Calculated properties

- Sc3PbC (Pm-3m): rev-vdW-DF2 (remark: without LO-TO splitting) top optical phonon 477 cm⁻¹
- Cd2OF2 (P-4m2, no. 115): HSE06 hybrid DFT calculated least direct gap 1.94 eV
- ZnSiN2 (P3m1, no. 156), -0.75% (0001) biaxial strain: DFT (PBEsol) energy relative to the unstrained cell 1.575 meV/atom, mean in-plane stress, positive in tension -3.104 GPa
- Ca2AgBiS4 (Cmmm): r2SCAN meta-GGA volume 22.8 Å³ per atom
- In3Ag3Pd4Ba2 (Pmm2, no. 25): r2SCAN meta-GGA calculated band gap 0.00 eV
- CoCuK2Cl6 (C2/m, no. 12): r²SCAN+rVV10 density 3.06 g/cm³, cohesive energy 3.36 eV/atom
- Ca2BaSb2 (P-3m1, no. 164): GLLB-SC mean electron mass 0.53 electron masses
- LiPdCd2 (Fm-3m), wavelength: 633, thickness: 10: DFT (PBEsol) least plasma energy over polarisations 7.95 eV, ratio of the second-greatest to the greatest of the three principal plasma energies 1, reflectance at 633 nm 89 %, plasmonic quality −ε1/ε2 at 633 nm 4.17, lightness L* 89, redness a* 6
- double perovskite OsBa2LiO6: r2SCAN meta-GGA width of the clear window above the lowest plasmon 1.20 eV, width of the hyperbolic range of photon energy 0.00 eV, chroma C* 7, lightness L* 58, redness a* 0.00, yellowness b* -7
- MgB2O4 (P-1, no. 2): r²SCAN+rVV10 density 2.71 g/cm³, cohesive energy 6.41 eV/atom
- Sn6Ir7Zr4 (Im-3m, no. 229): DFT (PBE) energy of formation -0.50 eV per atom
- kermesite (Sb2OS2): r²SCAN+D4 energy of formation -0.69 eV per atom
- NbTa2 (Fmmm, no. 69): r2SCAN meta-GGA net moment 0.00 μB per atom
- MgSc3H4 (P4/mmm, no. 123): DFT (PBE) energy of formation -0.51 eV per atom
- UAg2Ge2 (I4/mmm): DFT (PBE) net moment 0.00 μB per atom
- CsAuGa (Cmce): r2SCAN meta-GGA energy of formation -0.23 eV per atom
- A15 V3Ir (Pm-3n): r2SCAN meta-GGA energy of formation -0.57 eV per atom
- KHSO5·H2O (C2/c): r²SCAN+rVV10 density 2.25 g/cm³, energy above competing phases 96 meV/atom, cohesive energy 3.84 eV/atom
- YGaIn2N4 (Pm, no. 6), at p = 3 GPa: DFT-LDA hole mass (harmonic mean over directions) 1.857 m_e
- RaNi2Ge (P63/mmc): r2SCAN meta-GGA calculated band gap 0.00 eV
- LaCoGeH2 (P-6m2): r²SCAN+rVV10 volume 13.3 Å³ per atom
- delafossite InAgO2 (R-3m, no. 166), +4.5% (0001) biaxial strain: DFT (PBEsol) calculated smallest direct gap 0.991 eV [observed: unstrained InAgO2 (3-layer polytype, R-3m): smallest direct gap 3.0 eV (powder, diffuse reflectance)]
- NbCl5 (P-1): r²SCAN+rVV10 density 2.88 g/cm³, energy above competing phases -195 meV/atom, cohesive energy 3.80 eV/atom [observed: NbCl5 (C2/m): density 2.74 g/cm³]
- InNaCs2F6 (Fm-3m, no. 225): r²SCAN+rVV10 volume 17.1 Å³ per atom [observed: volume 17.65 Å³/atom (diffraction)]
- TlY2Ge2 (P4/mbm, no. 127): r2SCAN meta-GGA energy of formation -0.73 eV per atom
- Al2CuNi (P4/mmm, no. 123): DFT (PBEsol) elastic Debye temperature 494.2 K
- Ga2BaTe4 (I422, no. 97): r²SCAN+rVV10 volume 34.8 Å³ per atom
- CdInAlTe4 (I-4): r²SCAN+rVV10 mean electron mass 0.20 electron masses
- Ga2AgTi (P4/mmm, no. 123): DFT-LDA energy of formation -0.35 eV per atom
- AlBaGeH (P3m1, no. 156): PBEsol on HSE06 bands + spin-orbit coupling electron mobility at 300 K (mean over directions) 132.8 cm²/(V s), electron mobility at 300 K (in the basal plane) 175.4 cm²/(V s), electron mobility at 300 K (along c) 47.50 cm²/(V s), electron mobility at 300 K (in the strained plane, on average) 175.4 cm²/(V s), electron mobility at 300 K (normal to the strained plane) 47.50 cm²/(V s), hole mobility at 300 K (mean over directions) 164.0 cm²/(V s)
- NaSb (Cmcm, no. 63): r²SCAN+rVV10 density 4.07 g/cm³, energy above competing phases 47 meV/atom, cohesive energy 2.35 eV/atom, states at Fermi level 0.23 per eV per atom [observed: NaSb (monoclinic, P21/c): density 4.03 g/cm³ (calculated from crystal structure)]
- Cu2OF2 (Ibam, no. 72): r2SCAN meta-GGA calculated least direct gap 1.35 eV